First-principles data

At the r2SCAN level, As<sub>2</sub>HgZr (P-4m2) shows a D<sub>calc</sub> of 6.44 g/cm³, an energy above the lowest-energy combination of other phases of 408 meV/atom, an energy of cohesion of 3.28 eV atom⁻¹ and a Fermi-level density of states of 0.02 per eV per atom.
According to r²SCAN+U, Mn3VO4 (Pm-3m) has a D<sub>calc</sub> of 5.40 g/cm³ and an energy above the lowest-energy combination of other phases of 43 meV/atom.
At the PBE level, Al5BP6 (P31m) shows a D<sub>calc</sub> of 2.400 g/cm³, an average nearest-neighbor distance of 2.217 angstrom, a unit cell dimension a of 6.536 angstrom, a cell parameter along the c axis of 6.202 angstrom, a mean interatomic distance between boron and its 4 nearest neighbouring atoms of 2.029 angstrom and a mean interatomic distance between aluminum and its 4 nearest neighbouring atoms of 2.382 angstrom.
According to r2SCAN, Ga<sub>2</sub>S<sub>4</sub>Sr (I-4) has a D<sub>calc</sub> of 3.44 g/cm³ and an energy above the lowest-energy combination of other phases of 57 meV/atom.
According to PBE, Br<sub>3</sub>Cl<sub>6</sub>Cr<sub>2</sub>Cs<sub>3</sub> (R3m) has a D<sub>calc</sub> of 3.45 g/cm³, an energy above the lowest-energy combination of other phases of 18 meV/atom and an energy of cohesion of 3.14 eV atom⁻¹.
According to r²SCANh, F<sub>6</sub>MnV (R-3) has a D<sub>calc</sub> of 3.46 g/cm³.
At the r²SCAN+rVV10 level, hexagonal LiO<sub>4</sub>PSr (P6<sub>3</sub>) shows a D<sub>calc</sub> of 3.52 g/cm³, an energy above the lowest-energy combination of other phases of 54 meV/atom and an energy of cohesion of 5.59 eV atom⁻¹.
At the r2SCAN level, O<sub>4</sub>Tl<sub>3</sub>V (P6<sub>3</sub>mc) shows a D<sub>calc</sub> of 7.25 g/cm³, an energy above the lowest-energy combination of other phases of 78 meV/atom and an energy of cohesion of 4.39 eV atom⁻¹.
At the PBE level, Cl<sub>4</sub>Li<sub>2</sub>Sr (Ama2) shows a D<sub>calc</sub> of 2.43 g/cm³, an energy above the lowest-energy combination of other phases of 33 meV/atom and an energy of cohesion of 3.63 eV atom⁻¹.
According to r2SCAN, BeOsZr (P-62m) has a D<sub>calc</sub> of 11.10 g/cm³, an energy above the lowest-energy combination of other phases of 50 meV/atom, an energy of cohesion of 6.37 eV atom⁻¹ and a Fermi-level density of states of 0.52 per eV per atom.
According to r2SCAN, BeGeSc<sub>2</sub>Si (Cmmm) has a D<sub>calc</sub> of 3.98 g/cm³, an energy of cohesion of 4.69 eV atom⁻¹ and a Fermi-level density of states of 0.28 per eV per atom.
At the r²SCAN+U+rVV10 level, CsFeI<sub>4</sub> (I4<sub>1</sub>/a) shows a D<sub>calc</sub> of 4.11 g/cm³ and an energy above the lowest-energy combination of other phases of 73 meV/atom.
According to PBEsol, Ga<sub>3</sub>Zr (I4/mmm) has a D<sub>calc</sub> of 7.402 g/cm³, an average nearest-neighbor distance of 2.731 angstrom, a unit cell dimension a of 3.862 angstrom, a cell parameter along the c axis of 9.039 angstrom and a mean Zr-site bond distance (CN = 12) of 2.892 angstrom. Experimentally, it has a = 3.971, c = 8.729 Å (diffraction).
According to r2SCAN, LiZr2Pb (Fm-3m) has a D<sub>calc</sub> of 7.70 g/cm³, an energy above the lowest-energy combination of other phases of 245 meV/atom, an energy of cohesion of 4.00 eV atom⁻¹ and a Fermi-level density of states of 0.63 per eV per atom.
At the r2SCAN level, CuHf<sub>3</sub>Ir<sub>3</sub>Ti<sub>2</sub> (P6<sub>3</sub>/mcm) shows a D<sub>calc</sub> of 13.82 g/cm³, an energy above the lowest-energy combination of other phases of 103 meV/atom, an energy of cohesion of 6.67 eV atom⁻¹ and a Fermi-level density of states of 0.69 per eV per atom.
According to r2SCAN, NdMnO3 (Pnma) has a D<sub>calc</sub> of 6.97 g/cm³, an energy above the lowest-energy combination of other phases of -56 meV/atom and a Fermi-level density of states of 0.10 per eV per atom.